First-principles data

Formula; Symmetry; System; Method; Remark; Result; experimental value
orthorhombic Cu3ZnGa intermetallic; Cmcm; -; r2SCAN meta-GGA; -; "Drude plasma frequency 7.94 eV; vF,rms 10.3 ×10⁵ m/s; ρ·λ 8.37 ×10⁻¹⁶ Ω m²; smallest intraband plasma frequency 7.24 eV; ωp,max 8.37 eV; ρλ product along the best axis 7.68 ×10⁻¹⁶ Ω m²"; -
tetragonal Hf4NiSi (hafnium nickel silicide); P4/mcc; -; r2SCAN meta-GGA; -; total spin mag. moment incl. SO coupling 0.25 μB per formula unit; -
K2EuSi4O10; P-1; -; r2SCAN meta-GGA; -; "mean Bader effective charge QB of K 0.88 e; mean Bader effective charge QB of Eu 1.65 e; mean Bader effective charge QB of Si 3.33 e; mean Bader effective charge QB of O -1.67 e"; -
non-crystalline As–Sb–S (29 at.% As, 33 at.% Sb and 38 at.% S); -; -; r2SCAN+rVV10; "a learned potential made the glass; this method failed its lab check; its conductivities tend to be low"; "thermal conductivity (Allen-Feldman, 300 K) 0.163 W/mK; thermal diffusivity (300 K) 0.116 mm²/s"; -
rhombohedral RuPt2AgCu4 intermetallic; R-3m; +1.5% (11-20) biaxial strain, out-of-plane dimension fixed; PET-OMat-S (machine-learned potential); -; "total energy per atom referenced to zero strain 6.962 meV/atom; mean biaxial stress (tension positive) 5.179 GPa"; -
cubic GaAs (100)/tetragonal AlInP2 (001) [zincblende (100)] heterojunction, coincidence cell 4; -; -; r2SCAN+rVV10 with HSE06 band edges; not checked against measurements; "valence band offset ΔEv (positive if lower in AlInP2) 0.73 eV; conduction band offset ΔEc (positive if lower in AlInP2) -0.15 eV"; the interface of GaAs with In0.5Al0.5P: valence band offset 0.62 eV (GaAs's edge is the higher), conduction band offset 0.31 eV (In0.5Al0.5P's edge is the higher)
BaCa(CO3)2; P321; interstitial O; r2SCAN with HSE06 band edges; -; "unpaired electron number in the q = +1 state 1; unpaired electron number in the q = 0 state 0.00; unpaired electron number in the q = -1 state 1; unpaired electron number in the q = -2 state 0.00"; -
Rb3TaCO8; Cm; -; r2SCAN meta-GGA; -; E_form -1.92 eV atom⁻¹; -
tetragonal Ca2Pt4Ge3As; P-4m2; -; r2SCAN meta-GGA; -; E_form -0.82 eV atom⁻¹; -
orthorhombic CrTa2O5N; Pmn21; -; r2SCAN+U and HSE06; -; "elastic stiffness C44 223 GPa; elastic stiffness C55 118 GPa; elastic stiffness C66 121 GPa"; -
orthorhombic Ti3S (titanium sulfide); Cmcm; (010) surface plane, 9.2 Å thick; PET-MAD-S 1.6 (machine-learned potential); -; specific surface energy 2.09 J/m2; -
orthorhombic VPdCoNi intermetallic; Pmmm; -; MACE-MPA-0 (machine-learned potential); -; E_form -0.12 eV atom⁻¹; -
rhombohedral RbNa2PmI6 (rubidium sodium promethium iodide); R3; -; r2SCAN+rVV10; 4f levels left out; "distance to the convex hull 49 meV/atom; density 4.09 g/cm^3; formation energy per atom including spin-orbit coupling -1.540 eV atom⁻¹"; -
Ti4AlSnN2; P-6m2; -; r2SCAN meta-GGA; -; "Drude plasma frequency 3.97 eV; vF,rms 4.21 ×10⁵ m/s; ρ·λ 14.6 ×10⁻¹⁶ Ω m²; smallest intraband plasma frequency 2.53 eV; ωp,max 4.52 eV; ρλ product along the best axis 12.1 ×10⁻¹⁶ Ω m²"; -
orthorhombic MnFe5Co6 intermetallic; Immm; -; r2SCAN meta-GGA; -; "relative change in magnetic moment per unit volumetric strain, (dM/M)/(dV/V) 0.33; bulk modulus of elasticity 198 GPa"; -
tetragonal Zn3BeS4 (zinc beryllium sulfide); I-42m; -; HSE06 hybrid DFT; -; calculated band gap Eg 4.06 eV; -
non-crystalline As–Te–Se (38 at.% As, 26 at.% Te and 36 at.% Se); -; -; r2SCAN+rVV10; a learned potential made the glass; "electronic dielectric constant εel 10.7; static dielectric constant (electronic + ionic) 16.9"; -
monoclinic SrMg3Al2 intermetallic; C2/m; -; r2SCAN meta-GGA; -; "shear modulus of elasticity 23.7 GPa; tensile modulus 59.0 GPa; transverse contraction ratio 0.25; density 2.32 g/cm^3; bulk modulus of elasticity 38.6 GPa; universal elastic anisotropy index 0.88"; -
cubic LuIn3 intermetallic; Pm-3m; constrained to the NpIn3 lattice; HSE06 hybrid DFT; -; calculated band gap Eg 0.00 eV; unstrained LuIn3 (Pm-3m): band gap 0 eV (a metal, no gap)
triclinic La5Mo2O12 (lanthanum molybdenum oxide); P1; -; r2SCAN+U; -; "distance to the convex hull 0.0 meV/atom; density 6.07 g/cm^3"; -
orthorhombic K2CuAgHf2Te6; Amm2; -; GAM; doubtful: it includes the strain energy of another functional's geometry; E_form -0.39 eV atom⁻¹; -
monoclinic Co3(P2O7)2; P21/c; -; r2SCAN+U shifted to the HSE06 gap; -; "principal refractive index at 589 nm (3° from a) 1.53; nb(589 nm) 1.84; n(589 nm) nearly ⊥ ab 1.95"; -
In0.125Al0.4375Ga0.4375As0.8125P0.1875/Ge on Ge(110); -; -; HSE06 with spin–orbit coupling; this method failed a lab check: barrier for electrons; conduction band offset ΔEc (positive if lower in In0.125Al0.4375Ga0.4375As0.8125P0.1875) -0.291 eV; -
AlB2-type HfB2; -; +1.5% strain applied along the [11-20] axis; GGA-PBEsol; -; lowest ω_opt(Γ) (< 0 if imaginary) 441.4 1/cm; -
Na2Mn(CO3)2; R-3; -; r2SCAN+U; -; "mean Bader effective charge QB of Na 0.89 e; mean Bader effective charge QB of Mn 1.62 e; mean Bader effective charge QB of C 2.36 e; mean Bader effective charge QB of O -1.35 e"; -
orthorhombic CdHg3S3Te; Pmn21; -; GGA-PBEsol; -; "Voigt–Reuss–Hill shear modulus 14.67 GPa; Young's modulus (Voigt–Reuss–Hill average) 40.37 GPa; maximum zone-centre vibrational frequency of the computational cell 274.9 1/cm; ΔE_mix vs. Pmn21 Hg4S3Te and Pmn21 Cd4S3Te 2.758 meV/atom; Hill-averaged Poisson ratio 0.376; longitudinal acoustic velocity (polycrystalline average) 3.212 km/s"; -
hexagonal BaMnO3 (barium manganese oxide); P63mc; -; optB88-vdW; -; calculated Eg (direct) 1.98 eV; -
orthorhombic AuAg2 intermetallic; Immm; -; r2SCAN meta-GGA; -; compression modulus 120 GPa; -
cubic TaPt7 intermetallic; Fm-3m; -; MS-B86bl; -; N(E) within ~0.2 eV of EF 0.925 states/eV per atom; -
tetragonal CaPd2Al9 intermetallic; I41/amd; -; r2SCAN meta-GGA; -; "N_3d(EF) of Ca in states/(eV·Ca atom) 0.27; N_4d(EF) of Pd in states/(eV·Pd atom) 0.15; N_3p(EF) of Al in states/(eV·Al atom) 0.22"; -
tetragonal BaSrMg2Si2 (barium strontium magnesium silicide); P4mm; -; r2SCAN meta-GGA; -; calculated band gap Eg 0.00 eV; -
KEu(NH2)3; P21/c; -; r2SCAN meta-GGA; -; "zz component of the K electric-field-gradient tensor in its principal axis system -1.52 ×10²¹ V/m²; asymmetry parameter η of the K EFG tensor 0.35; magnitude of the K quadrupole coupling constant 2.21 MHz; highest nuclear quadrupole resonance frequency of potassium 1.13 MHz; zz component of the Eu electric-field-gradient tensor in its principal axis system -13.5 ×10²¹ V/m²; asymmetry parameter η of the Eu EFG tensor 0.76"; -